Q: What does PBEsol on HSE06 bands + SOC give for zinc-blende GaAs (under biaxial strain of +2% in the (110) plane)?
A: The electron mobility at 300 K (mean over directions) is 11070 cm²/(V s), the electron mobility at 300 K (in the strained plane, on average) is 10890 cm²/(V s), the electron mobility at 300 K (normal to the strained plane) is 11420 cm²/(V s), the hole mobility at 300 K (mean over directions) is 737.5 cm²/(V s), the hole mobility at 300 K (in the strained plane, on average) is 313.5 cm²/(V s) and the hole mobility at 300 K (normal to the strained plane) is 1586 cm²/(V s).
When unstrained GaAs (F-43m) is measured, the electron mobility is 8500 cm²/(V s) (300 K, handbook's upper value for pure samples). When unstrained GaAs (zincblende, F-43m) is measured, the hole mobility is 400 cm²/(V s) (300 K, pure).

Q: What does PBEsol on HSE06 bands + SOC give for SnPtS4 [P-3m1]?
A: The electron mobility at 300 K (mean over directions) is 101.4 cm²/(V s), the electron mobility at 300 K (in the basal plane) is 119.0 cm²/(V s) and the electron mobility at 300 K (along c) is 66.29 cm²/(V s).

Task: estimate the PBEsol on HSE06 bands + SOC result for wurtzite AlP (under biaxial strain of +1% in the (0001) plane).
Answer: electron mobility at 300 K (mean over directions) 317.2 cm²/(V s), electron mobility at 300 K (in the strained plane, on average) 410.8 cm²/(V s), electron mobility at 300 K (normal to the strained plane) 129.9 cm²/(V s), hole mobility at 300 K (mean over directions) 94.07 cm²/(V s), hole mobility at 300 K (in the strained plane, on average) 93.42 cm²/(V s) and hole mobility at 300 K (normal to the strained plane) 95.37 cm²/(V s)
Experimentally, unstrained AlP (phase not stated) has an electron mobility of 80 cm²/(V s) (300 K, Hall mobility, relatively pure samples).

Task: estimate the PBEsol on HSE06 bands + SOC result for HfAuGa [F-43m] (under biaxial strain of +3% in the (001) plane).
Answer: electron mobility at 300 K (mean over directions) 258.9 cm²/(V s), electron mobility at 300 K (in the strained plane, on average) 355.7 cm²/(V s), electron mobility at 300 K (normal to the strained plane) 65.14 cm²/(V s), hole mobility at 300 K (mean over directions) 176.5 cm²/(V s), hole mobility at 300 K (in the strained plane, on average) 153.2 cm²/(V s) and hole mobility at 300 K (normal to the strained plane) 223.2 cm²/(V s)